DFT results

rhombohedral CsLuS2 (R-3m) by rVV10+U → calculated smallest direct gap 2.531 eV
rock-salt europium sulfide by r2SCAN+rVV10 → europium 5d occupation number per atom 1.5, europium 4f occupation number per atom 6.9, centroid of the occupied Eu 4f PDOS (E_F = 0) -0.33 eV, sulfur 3p occupation number per atom 4.6, centroid of the occupied S 3p PDOS (E_F = 0) -4.00 eV
orthorhombic BrF2Fr3 (Immm) by HSE → calculated lowest direct bandgap 5.17 eV, calculated electronic band gap E_g with SOC included 4.95 eV, calculated smallest direct gap including spin–orbit coupling (SOC) 4.96 eV
LuCr2Ga4 (I4/mmm), double counting: fixed, bands: r2scan, kelvin: 600 by r2SCAN+DMFT at 600 K with a fixed double counting, paramagnetic → calculated paramagnetic-phase band gap from dynamical mean-field theory 0.0 eV, maximum single-axis long-lived local moment of the paramagnetic phase from DMFT 0.96 Bohr magnetons, maximum instantaneous local moment along a single axis (DMFT) 2.29 Bohr magnetons
tetragonal Ni12ScSn3 (P4/mmm), recoil-free γ-ray resonance absorption by tin-119 by r²SCAN → site-averaged isomer shift δ_IS (CaSnO3 or SnO2 reference) 1.40 mm/s
tetragonal Ca2CoCu3Ge4 (P-4m2) by r²SCAN → logarithmic derivative of the magnetic moment with respect to volume 1.11, K 85.8 GPa
cubic Ba4NaO12Sb3 (Im-3m) by HSE → calculated electronic band gap E_g with SOC included 3.58 eV
orthorhombic BiSnTe2 (Cmcm) by r2SCAN+rVV10 → electric field gradient V_zz at Bi -21.5 ×10²¹ V/m², asymmetry parameter of the electric field gradient at Bi 0.60, size of the Bi NMR quadrupolar coupling C_Q 219 MHz, frequency of the uppermost Bi NQR line 35.5 MHz, electric field gradient V_zz at Sn -7.55 ×10²¹ V/m², asymmetry parameter of the electric field gradient at Sn 0.02
rhombohedral F6FrPt (R-3m) by HSE (remark: doubtful: the cell isn't fully relaxed) → N(E) within ~0.2 eV of E_F 0.648 states/eV per atom, c11 12.65 GPa, c12 5.76 GPa, c13 8.13 GPa, c33 4.40 GPa, c44 3.80 GPa
monoclinic Cu3Ni2Pt2 (C2/m) by r²SCAN → shear elastic modulus 70.9 GPa, tensile modulus 190 GPa, Poisson ratio 0.34, crystallographic density D_x 13.3 g cm⁻³, K 202 GPa, universal elastic anisotropy index 0.93
Ca2Pd3Sb (R-3m) by PBEsol+SOC (remark: doubtful: it includes the strain energy of another functional's geometry) → heat of formation -0.79 eV per atom
orthorhombic titanium dioxide (Pnma) by r²SCAN → electric field gradient V_zz at Ti 2.09 ×10²¹ V/m², asymmetry parameter of the electric field gradient at Ti 0.10, size of the Ti NMR quadrupolar coupling C_Q 12.5 MHz, frequency of the uppermost Ti NQR line 2.67 MHz; vs measured: TiO2 (I41/amd): quadrupole coupling = 4.79 MHz (for Ti, for ⁴⁹Ti, at room temperature, by nuclear magnetic resonance, on a powder); TiO2 (P42/mnm): field gradient asymmetry = 0.19 (for Ti, at room temperature, by nuclear magnetic resonance, on a powder)